| Compound | Symmetry | System | Theory | Remark | Magnetization M [μB per atom] | lab value |
|---|---|---|---|---|---|---|
| Ba11PbBi8W4O36 | P1, No. 1 | - | r²SCAN | - | 0.0 | - |
| Mn3Fe | Pmmm, No. 47 | - | r²SCAN | - | 1.4 | - |
| SrZnSi | I41md | - | r²SCAN | - | 0.0 | - |
| FeCd2Ag | P4/mmm, No. 123 | (001) in-plane biaxial strain of +1% | PBEsol+SOC | - | 0.6 | - |
| CuCo3(PO4)4 | Pm, No. 6 | - | r²SCAN | - | 0.0 | - |
| BaMn6O12 | C2/m, No. 12 | - | r²SCAN+U | - | 0.0 | - |
| magnesioferrite (magnesium ferrite) | - | - | HSE06 | - | 1.4 | saturation moment per atom = 0.157 μB (spinel) |
| Ti5Fe4Sb4 | R3m, No. 160 | - | r²SCAN | - | 0.0 | - |
| Zn4NiSe5 | P1 | - | r²SCAN | - | 0.0 | - |
| MnIrNiAl | Pmmm, No. 47 | - | WC | - | 1.1 | - |
| PtWSe3 | Pm, No. 6 | - | r²SCAN+rVV10 | - | 0.0 | - |
| AuNbSe4 | C2/m, No. 12 | - | r²SCAN+rVV10 | - | 0.0 | - |
| Fr2CuCl5 | P4/mmm, No. 123 | (001) in-plane biaxial strain of -1.5% | r²SCAN | doubtful: the k-mesh, or the interpolation on it, may be too coarse | 0.1 | - |
| HfVAu4 | P4/mmm, No. 123 | - | r²SCAN | - | 0.0 | - |
| Ti2RuO6 | Cmmm, No. 65 | - | r²SCAN | - | 0.0 | - |
| AgCd2PuO6 | R3 | - | r²SCAN | - | 0.0 | - |
| Li2AgRhF8 | Cmmm, No. 65 | - | r²SCAN | - | 0.0 | - |
| BiMnO(PO4) | P-1, No. 2 | - | r²SCAN+U | - | 0.0 | - |
| GdSH | P4/nmm, No. 129 | - | PBEsol | - | 2.3 | - |
| oP10-chromium tetraboride(001) | - | 4.2 Å thin film | r²SCAN+rVV10 | - | 0.3 | - |
| Ba2Pd12Ge7 | P-6, No. 174 | - | r²SCAN | - | 0.0 | - |
| ordered Hf0.5Ti1.5N | Amm2, No. 38 | - | r²SCAN | - | 0.0 | - |
| BaNi2Si2O7 | I4/mmm, No. 139 | - | r²SCAN | not the ground state | 0.3 | - |
| Cu2Fe2Br7 | C2/c, No. 15 | - | r²SCAN+U+rVV10 | - | 0.0 | - |
| K2SrCu(NO2)6 | Fmmm | - | r²SCAN | - | 0.0 | - |
| MnIrCoGe | F-43m | at 12 GPa | r²SCAN | - | 1.3 | - |
| CrPt2Zn | P4/mmm | - | BEEF-vdW | - | 0.0 | - |
| C10H10Br2Cl4CuN2 | C2/c, No. 15 | - | r²SCAN+rVV10 | - | 0.0 | - |
| Ba10Cu5O17 | P-1, No. 2 | - | r²SCAN | - | 0.0 | - |
| Mn2FeSn | P4/mmm, No. 123 | - | PBEsol+SOC | - | 1.5 | Mn2FeSn (alloy, P63/mmc): saturation moment per atom = 1.045 μB (5 K, neutron powder diffraction) |
| CdBr2Cl3 | P1, No. 1 | - | r²SCAN+rVV10 | - | 0.0 | - |
| YbMnSi | Pnma, No. 62 | - | r²SCAN | - | 0.0 | - |